Calculated properties

Task: estimate the r2SCAN+D4 result for NbO2(ClO2) in P21 (remark: without LO-TO splitting).
Answer: top optical phonon 933 cm⁻¹

Task: estimate the r2SCAN, of the electrons alone result for LuSeCl in Pmmn.
Answer: birefringence 0.467 and refractive index 2.140

Q: What does AM05 give for sodium yttrium fluoride (Na3YF6) in Fm-3m (remark: doubtful)?
A: The hole mass (harmonic mean over directions) is 4.505 m_e.

Q: What does PET-OMat-S (machine-learned potential) give for Ni2GeSi in P21/m?
A: The shear modulus (Hill average) is 55.49 GPa, the Young's modulus (Hill average) is 147.7 GPa, the Poisson's ratio (Hill average) is 0.331, the longitudinal speed of sound in a polycrystal is 5.594 km/s, the transverse speed of sound in a polycrystal is 2.811 km/s and the elastic Debye temperature is 400.3 K.

Task: estimate the GW (G0W0@PBE) result for zincblende BeS (P = 12 GPa).
Answer: calculated smallest direct gap 7.251 eV

Q: What does RPBE give for α-quartz GeO2 in P3221?
A: The mean electron mass is 0.43 electron masses.

Q: What does r²SCAN give for Mo2MnB2 in P4/mbm?
A: The net moment is 0.00 μB per atom.

Q: What does PBE+D3(BJ) give for cubic Cs2SnBr6?
A: The volume is 35.9 Å³ per atom.

In the lab, ThGe2 (ZrSi2 type, Cmcm) shows a density of 8.64 g/cm³ (pycnometry).
Task: estimate the r²SCAN result for ThGe2 in I41/amd.
Answer: density 9.11 g/cm³, energy above competing phases 121 meV/atom, cohesive energy 5.12 eV/atom and states at Fermi level 0.49 per eV per atom

Q: What does r²SCAN give for SrAuAl in P4/nmm?
A: The volume is 24.7 Å³ per atom.

Task: estimate the r²SCAN result for HfHg in P4/mmm.
Answer: energy of formation -0.08 eV per atom

Q: What does r²SCAN give for strontium rhodium tantalum oxide (Sr2RhTaO6) in I4/m?
A: The energy of formation is -2.75 eV per atom.

Task: estimate the r2SCAN+rVV10 result for KNa2Li2Bi4 in P4/mmm.
Answer: volume 26.6 Å³ per atom

When KI (Fm-3m) is measured, the cohesive energy is 125.1 kcal/mol, or 2.712 eV per atom. When KI (NaCl type, Fm-3m) is measured, the density is 3.12 g/cm³.
Q: What does r²SCAN give for KI in P63/mmc?
A: The density is 2.48 g/cm³, the energy above competing phases is 67 meV/atom and the cohesive energy is 2.70 eV/atom.

Task: estimate the r²SCAN result for sodium tungsten oxide (NaW3O9) in P-3m1 (substrate: LaAlO3(001)).
Answer: strain at the best simple match to cubic LaAlO3(001) 0.9 % and smallest cell that fits cubic LaAlO3(001) within 2% 43 Å²

Measurements on unstrained BaSe (Fm-3m) find a volume of 35.94 Å³/atom (diffraction).
Q: What does SCAN give for rocksalt BaSe in Fm-3m (+1% equibiaxial strain in (001))?
A: The volume is 37.4 Å³ per atom.

Q: What does r²SCAN give for strontium aluminum silicide (SrAlSi3) in I4mm?
A: The volume is 20.3 Å³ per atom.

Q: What does PBE give for YCo(BO3)2 in R-3?
A: The net moment is 0.00 μB per atom.

Task: estimate the anisotropic Eliashberg theory in PBEsol result for Y4AsS3 in I4/mmm.
Answer: superconducting temperature by anisotropic Eliashberg theory 0.9 K

Task: estimate the SCAN result for an atomically thin sheet of titanium sulfide (TiS2) (bilayer, one layer rotated by 180°, S directly above Ti) (remark: doubtful).
Answer: ionization potential 5.96 eV

Q: What does r²SCAN give for Si7O2N7H3 in P1?
A: The energy of formation is -1.30 eV per atom.

Q: What does HSEsol give for calcium yttrium indium sulfide (Ca2YInS4) in Cmmm?
A: The net moment is 0.00 μB per atom.

Q: What does PBE+D3(BJ) give for a sheet of BiSbSeTe2 in R3m (1 layer)?
A: The cleavage energy is 0.46 J/m².

Task: estimate the r²SCAN result for intermetallic MgTiPd2 in Fm-3m.
Answer: energy of formation -0.61 eV per atom